Task: estimate the r2SCAN result for Ba3La3YO9 (R3).
Answer: mean electronic relative permittivity 3.941, long-wavelength refractive index (mean over directions) 1.985 and birefringence (extraordinary less ordinary index) 0.002

Task: estimate the r2SCAN+D3(BJ)-ATM result for B2AsP (P-4m2) (1 + 1 superlattice).
Answer: mean electronic relative permittivity 9.061 and long-wavelength refractive index (mean over directions) 3.010

Task: estimate the LDA result for Al3GaP2As2 (Amm2).
Answer: mean electronic relative permittivity 9.769 and long-wavelength refractive index (mean over directions) 3.126

Task: estimate the r2SCAN+D3(BJ) result for LaScO3 (R-3).
Answer: mean electronic relative permittivity 4.395, long-wavelength refractive index (mean over directions) 2.096 and birefringence (extraordinary less ordinary index) -0.050
Experiment gives LaScO3 (Pnma) a refractive index of 2.15 (film, ellipsometry at 400 nm).

Q: What does r2SCAN give for TeO3 (Pnna)?
A: The mean electronic relative permittivity is 3.789 and the long-wavelength refractive index (mean over directions) is 1.947.

Task: estimate the PBEsol result for Rb2GeCl2Br4 (C2/m) (remark: doubtful).
Answer: mean electronic relative permittivity 3.538 and long-wavelength refractive index (mean over directions) 1.881

Q: What does PBEsol give for Sc2CuAgSe4 (Cm) (at 3 GPa) (remark: doubtful)?
A: The mean electronic relative permittivity is 12.51 and the long-wavelength refractive index (mean over directions) is 3.537.

Q: What does r2SCAN give for Sr5Se2S2Te (Cm)?
A: The mean electronic relative permittivity is 4.675 and the long-wavelength refractive index (mean over directions) is 2.162.

Q: What does r2SCAN give for MgGa2SiSb4 (I-42m) (remark: doubtful)?
A: The mean electronic relative permittivity is 13.60, the mean lattice thermal conductivity at 300 K is 18.75 W/(m K), the lattice thermal conductivity across the c axis at 300 K is 18.34 W/(m K), the mean lattice thermal conductivity at 300 K with a single isotope of each element is 19.02 W/(m K) and the long-wavelength refractive index (mean over directions) is 3.687.

Task: estimate the r2SCAN+D3(BJ)-ATM result for Na4H2O2BrCl (Pm).
Answer: mean electronic relative permittivity 2.450 and long-wavelength refractive index (mean over directions) 1.565

Task: estimate the r2SCAN result for Mg2CdZnSe2S2 (Cm).
Answer: mean electronic relative permittivity 4.882 and long-wavelength refractive index (mean over directions) 2.209

Q: What does PBEsol give for CaMg2S3 (Immm)?
A: The mean electronic relative permittivity is 5.499 and the long-wavelength refractive index (mean over directions) is 2.345.

Task: estimate the PBEsol result for KGeP (P3m1) (remark: doubtful).
Answer: mean electronic relative permittivity 9.690 and long-wavelength refractive index (mean over directions) 3.113

Q: What does PBEsol give for Ca4BiTe2Br (I4/mmm) (remark: doubtful)?
A: The mean electronic relative permittivity is 7.675 and the long-wavelength refractive index (mean over directions) is 2.770.

Task: estimate the PBEsol result for NaIn2I3 (Immm) (-3% biaxial strain in the (010) plane).
Answer: mean electronic relative permittivity 7.048 and long-wavelength refractive index (mean over directions) 2.655

Task: estimate the AK13 result for Cd2MgS2Te (I-4m2).
Answer: mean electronic relative permittivity 4.742 and long-wavelength refractive index (mean over directions) 2.178

Q: What does r2SCAN give for Mg2CdZnSe4 (Cm)?
A: The mean electronic relative permittivity is 5.186 and the long-wavelength refractive index (mean over directions) is 2.277.

Task: estimate the r2SCAN result for MgZn3Se4 (P-43m) (on the lattice of MgZn3S4).
Answer: mean electronic relative permittivity 5.779, long-wavelength refractive index (mean over directions) 2.404 and birefringence (extraordinary less ordinary index) 0.000

Task: estimate the LDA result for Nb2O5 (C2/m) (+3% uniaxial strain along [001]).
Answer: mean electronic relative permittivity 4.271 and long-wavelength refractive index (mean over directions) 2.067
Experiment gives unstrained Nb2O5 (B, C2/c) a refractive index of 2.64 (at 632.8 nm).